{"formula": "cubic boron nitride", "experiment": "volume 5.91 Å³/atom (diffraction)", "xc": "PET-OMat-S+D3(BJ) (machine-learned potential)", "average volume per atom [Å³/atom]": 5.9}
{"formula": "Cs2SnP2", "sg": "Ibam", "xc": "PBE", "average volume per atom [Å³/atom]": 38.6}
{"formula": "Hg3TeI4", "sg": "P1", "xc": "HSE06", "average volume per atom [Å³/atom]": 42.8}
{"formula": "BiTeCl (bismuth tellurochloride)", "sg": "P6_3mc", "xc": "vdW-DF3-opt2", "average volume per atom [Å³/atom]": 32.7}
{"formula": "RbSrCl3", "sg": "Pnma", "xc": "r2SCAN+rVV10", "average volume per atom [Å³/atom]": 30.0}
{"formula": "NaNO2", "sg": "Imm2", "experiment": "volume 13.92 Å³/atom (diffraction)", "xc": "PBEsol", "average volume per atom [Å³/atom]": 13.2}
{"formula": "AgCuHgI4", "sg": "I-4", "xc": "r2SCAN", "average volume per atom [Å³/atom]": 36.3}
{"formula": "Cs2NaIrF6", "sg": "P-3m1", "xc": "r2SCAN+rVV10", "average volume per atom [Å³/atom]": 18.3}
{"formula": "ScAl2Si", "sg": "P4/nmm", "xc": "PBE", "average volume per atom [Å³/atom]": 16.8}
{"formula": "CaAuSi", "sg": "P-6m2", "xc": "r2SCAN", "average volume per atom [Å³/atom]": 21.3}
{"formula": "Cr3TiO6", "sg": "P1", "xc": "r2SCAN+rVV10", "average volume per atom [Å³/atom]": 9.8}
{"formula": "zinc-blende InP", "sg": "F-43m", "case": "-1% biaxial strain in the (111) plane", "experiment": "unstrained InP (F-43m): volume 25.03 Å³/atom (diffraction)", "xc": "PET-OMat-S (machine-learned potential)", "average volume per atom [Å³/atom]": 26.1}